First-principles data

RuCa2H6 (Fm-3m, #225)
functional: DFT-r2SCAN
mh* along the heaviest direction: 12.13 m_e
energy separation to the next band at the valence band maximum: 0.16 eV
smallest vertical gap to the next band up among states near the conduction band edge: 1.28 eV
closest approach in energy of the top valence band to the next lower band around the VBM: 0.00 eV
p-type Fermi surface complexity factor Nv*K*: 5.3

Ru6YLaB4 (P6/mmm, #191)
functional: vdW-DF-cx
electronic density of states near the Fermi level (within about 0.4 eV): 0.725 states/eV per atom

AlTa8 (I4/mmm, #139)
functional: DFT-PBE
calculated density: 15.06 g/cm3
energy above the convex hull of competing phases: 45 meV/atom
cohesive energy (E_coh): 7.65 eV atom⁻¹
total density of states (TDOS) at EF: 1.11 per eV per atom

Mo2CClF (P3m1, #156)
functional: DFT-HSE06
computed band-gap energy: 0.7 eV

L11 CuNi (R-3m, #166), under 1.5 GPa
functional: PET-OMat-S (machine-learned potential)
lowest zone-centre optic mode frequency (negative when imaginary): 138.8 cm^-1

KNO (Cmce)
functional: r2SCANh
computed band-gap energy: 3.8 eV

CrFeO3F3 (C2/m, #12)
functional: DFT-PBE
mean atomic volume: 20 Å³/atom

Li2BaTiO4 (I-42m)
functional: DFT-HSE06
computed band-gap energy: 6.1 eV

Zr3Mo3GeP2 (P-62m)
functional: DFT-r2SCAN
total magnetic moment per atom: 0.0 μB per atom

Cu2K4Sb3Te8 (P-3m1, #164)
functional: DFT-r2SCAN
calculated density: 4.94 g/cm3
energy above the convex hull of competing phases: 22 meV/atom
cohesive energy (E_coh): 2.74 eV atom⁻¹
total density of states (TDOS) at EF: 0.23 per eV per atom

KBaBi (F-43m)
functional: DFT-PBE
computed direct gap Eg^dir: 1.20 eV

AuCsS (Cmcm, #63), carriers: holes
functional: full matrix elements in PBEsol, on HSE06's bands
full-matrix-element hole mobility: 8 cm²/(V s)

Ni4Mn (I4/mmm, #139)
functional: DFT (LDA)
computed band-gap energy: 0.0 eV

W7Ta (Im-3m, #229)
functional: MACE-MPA-0 (machine-learned potential)
lowest zone-centre optic mode frequency (negative when imaginary): 134.5 cm^-1

Mn2BaO3 (Immm, #71)
functional: r2SCAN+U
maximum spin polarization of the current over all directions: 0.0 %
maximum altermagnetic spin splitting: 0.00 eV
avg. altermagnetic splitting ΔE_avg: 0.000 eV

SrZrB2O6 (R-3, #148)
functional: DFT-r2SCAN
calculated density: 4.02 g/cm3
energy above the convex hull of competing phases: -3 meV/atom
cohesive energy (E_coh): 6.86 eV atom⁻¹

α-plumbous fluoride (Pnma, #62)
functional: WC
computed widest band gap in the vicinity of the Fermi level: 4.197 eV
computed HOMO-LUMO gap: 4.197 eV
experiment: PbF2 (cubic, Fm-3m): band gap = 5.0 eV

Mg2TeSe (Cm)
functional: DFT-PBEsol
mean atomic volume: 30 Å³/atom

BaGeP2Se6 (P21)
functional: r2SCAN+rVV10
piezoelectric coefficient e33 along the direction of its maximum: 0.21 C/m²
highest longitudinal piezoelectric charge constant: 6.6 pC/N
largest g33 over all crystal orientations: 69.4 mV m/N
max. piezoelectric shear coefficient d_shear: 12.4 pC/N
dh: 6.4 pC/N
maximum electromechanical coupling coefficient k_t²: 1.3 %

Bi2In2CaSr7 (Fmm2, #42)
functional: PBE+SOC
remark: doubtful: it includes the strain energy of another functional's geometry
enthalpy of mixing ΔH_mix from the P4mm end members Ca4InBi and Sr4InBi: -12.66 meV/atom

SnY (P6_3/mmc, #194)
functional: a learned potential, Reuss's bound at 300 K, on a structure that the potential relaxed and DFT didn't
Reuss bulk modulus at 300 K from a machine-learning interatomic potential: 62.6 GPa

cubic strontium difluoride (Fm-3m, #225)
functional: MS2
mean atomic volume: 16 Å³/atom
experiment: volume = 16.26 Å³/atom (diffraction)

rock-salt LiBr (Fm-3m)
functional: PBE+D3
me*: 0.32 m_e

AlB2-type zirconium boride, -0.8% strain applied along the [11-20] axis
functional: DFT-PBEsol
electrical resistivity at 300 K: 5 uOhm cm
experiment: unstrained ZrB2 (P6/mmm): resistivity = 9 μΩ cm

alpha-aluminum trihydride, under 6 GPa
functional: DFT-PBEsol
volume change: -11.44 %

Hg3As4O12 (P-31m, #162)
functional: r2SCAN+rVV10, averaged at 300 K
avg. mh*: 1.11 m_e

BaPd5 (P6/mmm)
functional: DFT-r2SCAN
calculated density: 9.58 g/cm3
energy above the convex hull of competing phases: -15 meV/atom
cohesive energy (E_coh): 4.12 eV atom⁻¹
total density of states (TDOS) at EF: 0.91 per eV per atom
experiment: density = 9.66 g/cm³ (CaCu5 type, X-ray density, X-ray powder diffraction)

AlB2-type vanadium diboride, under 10 GPa
functional: DFT-PBEsol
electronic density of states near the Fermi level (within about 0.2 eV): 0.372 states/eV per atom
mean Fermi velocity ⟨vF⟩: 5.237 10⁵ m/s
isotropically averaged Drude plasma energy: 6.355 eV
ħω_p,ab: 6.067 eV
intraband plasma energy for polarisation parallel to the c axis: 6.896 eV
ρ × λ (directional average): 6.929 10⁻¹⁶ Ω m²

Sn2Pt13Ir2Hf3 (P4/mmm, #123)
functional: DFT-PBE
calculated density: 18.66 g/cm3
energy above the convex hull of competing phases: 28 meV/atom
cohesive energy (E_coh): 6.36 eV atom⁻¹
total density of states (TDOS) at EF: 0.44 per eV per atom

KSiBO4 (C2, #5)
functional: DFT-r2SCAN
formation energy per atom: -2.7 eV atom⁻¹

MnLi2OS (Pmma, #51)
functional: DFT-HSE06
computed band-gap energy: 2.8 eV

Cu3Ti-type SnCu3, (001) in-plane biaxial strain of +2.4%, no out-of-plane cell relaxation
functional: SevenNet-l3i5 (machine-learned potential)
energy relative to the unstrained structure: 11.77 meV/atom
mean in-plane stress σ∥ (positive = tensile): 5.111 GPa